DFT results

At the r2SCAN meta-GGA level, LaRh2Cu3 (P6/mmm) shows an electric field gradient Vzz at Cu of 5.52 ×10²¹ V/m², an EFG asymmetry (Cu) of 0.28, a Cu quadrupolar coupling magnitude of 29.4 MHz and a highest nuclear quadrupole resonance frequency of copper of 14.9 MHz.

According to r2SCAN with HSE06 band edges, interstitial Cd in CdCN2 (R-3m) (remark: further charges may be stable) has a (2+/0) transition level above the valence band of 1.05 eV and a (2+/0) transition level below the conduction band of 2.58 eV.

According to r2SCAN+U, Sr2TaVO6 (I4/m) has an averaged Sr self-IFC of 99 N/m, an averaged Ta self-IFC of 517 N/m, an averaged V self-IFC of 324 N/m and an averaged O self-IFC of 200 N/m.

According to r2SCAN meta-GGA, La2Y3Sn2 (C2/m) has a resistivity × MFP, worst axis of 521 ×10⁻¹⁶ Ω m².

According to GFN1-xTB (tight binding), Mo2NbSnS8 (Amm2) (-1.6% uniaxial strain along [001]) has a density of states within about 0.4 eV of the Fermi energy of 0.553 states/eV per atom.

According to PET-MAD-S 1.6 (machine-learned potential), SiP (R-3m) (remark: doubtful: it includes the strain energy of another functional's geometry) has an enthalpy of formation of -0.2 eV per atom. When SiP (Cmc21) is measured, the formation enthalpy is -15 kcal/mol.

At the r2SCAN meta-GGA level, BaPtTeO6 (P312) shows an energy above the convex hull of 0.0 meV/atom, a cohesive energy of 4.56 eV per atom, a mass density of 6.62 g cm⁻³ and a formation energy with SOC of -1.564 eV per atom.

According to r2SCAN+rVV10 shifted to the HSE06 gap, K3NdHo2S6 (C2/m) has a refractive index extrapolated to infinite wavelength of 2.16, an ε∞ of 4.67, a 589 nm refractive index of 2.26, a birefringence Δn at long wavelengths of 0.108, a birefringence value (Δn) at λ = 589 nm of 0.136 and a νd of 15.

At the r2SCAN meta-GGA level, BaCa2Si3O9 (P-1) shows a cell volume per atom of 13 Å³ per atom. As measured, it has a volume of 13.20 Å³/atom (diffraction).

At the r2SCAN+rVV10 level, platinum incorporated on the gallium sublattice in zinc blende GaN (F-43m) (1 in 27) shows a total magnetic moment per cell of 3 μ_B and a maximum local spin moment of 1.125 μ_B.

According to MS-B86bl, Al4Bi3Sb (I4mm) (remark: doubtful: it relaxed to a cell whose proportions differ from the given one's by over 8%) has a density of states within about 0.2 eV of the Fermi energy of 0.194 states/eV per atom.

At the r2SCAN with HSE06 band edges level, interstitial oxygen in orthorhombic-II HfO2 (in the growth that favours it most) shows a formation energy (EF = Eg/2) of 3.63 eV.

At the r2SCAN+U level, α-MnMoO4-type CrVO4 shows a root mean square displacement (RMSD) of Cr along the crystallographic a axis at 298 K of 0.062 Å, an RMS atomic displacement (Cr, b axis, 298 K) of 0.061 Å, a 298 K rms displacement ⟨u_c²⟩^(1/2) of chromium atoms of 0.061 Å, a root mean square displacement (RMSD) of V along the crystallographic a axis at 298 K of 0.060 Å, an RMS atomic displacement (V, b axis, 298 K) of 0.062 Å and a 298 K rms displacement ⟨u_c²⟩^(1/2) of vanadium atoms of 0.059 Å.

According to r2SCAN+rVV10, RuPdSb6 (C2/m) has a partial DOS of Ru 4d states at EF per eV and Ru atom of 0.014, a partial DOS of Pd 4d states at EF per eV and Pd atom of 0.017, a partial DOS of Sb 5s states at EF per eV and Sb atom of 0.003 and a partial DOS of Sb 5p states at EF per eV and Sb atom of 0.009.

At the DFT (PBEsol) level, KNO3 (R32) shows a mass density of 1.958 g cm⁻³, a mean distance to the closest neighbouring atom of 1.552 Å, a unit-cell edge length a of 5.516 Å, a unit-cell edge length c of 9.760 Å and an average distance from the K site to its 6 nearest neighbors of 2.726 Å. As measured, KNO3 (orthorhombic, Pnma) has a density of 2.11 g/cm³ (298 K).

According to r2SCAN+SOC, SrAuScSe3 (P21/m) (remark: The undoped crystal's own electrons and holes change the coefficient by 10 μV/K or more up to 10¹⁹ per cm³ at 300 K, up to 10²⁰ at 600 K and up to 10²⁰ at 900 K, and the second set's often at heavier doping and lower temperature too. Those values, of which some even have their sign reversed, hang on the gap, and on giving electrons and holes the same relaxation time. r2SCAN usually makes a gap too narrow. HSE06 gives these bands a gap of 0.50 eV) has a Seebeck coefficient at zero doping and T = 300 K of -4 μV K⁻¹, a Seebeck coefficient at zero doping and T = 600 K of -11 μV K⁻¹ and a Seebeck coefficient at zero doping and T = 900 K of -19 μV K⁻¹.